| compound | space group | method | result | measured |
|---|---|---|---|---|
| α-sodium tetraborate | - | vdW-DF2 | V/N 11.7 Å³/atom | volume 11.34 Å³/atom (298 K, diffraction) |
| gallium(I) bromide (GaBr) | #12 | r2SCAN with spin–orbit coupling | spin-orbit-induced spin splitting in the valence band 0.00 meV; valence-band spin-splitting strength αv 0.00 eV Å; CB spin splitting 0.00 meV; conduction-band spin-splitting coefficient α 0.00 eV Å | - |
| Y2Cu2Au | #12 | r²SCAN | hyperbolic spectral bandwidth Δ(ħω) 0.00 eV; interband ε2 averaged over 800–2500 nm 45 | - |
| Ca2Rh4PtSb3 | #115 | r²SCAN | intraband plasma frequency 3.14 eV; √⟨v_F²⟩ 3.15 ×10⁵ m/s; bulk resistivity × electron mean free path 16.9 ×10⁻¹⁶ Ω m²; smallest principal plasma frequency 2.42 eV; maximum plasma energy ħω_p 3.45 eV; ρ0λ along the best axis 14.2 ×10⁻¹⁶ Ω m² | - |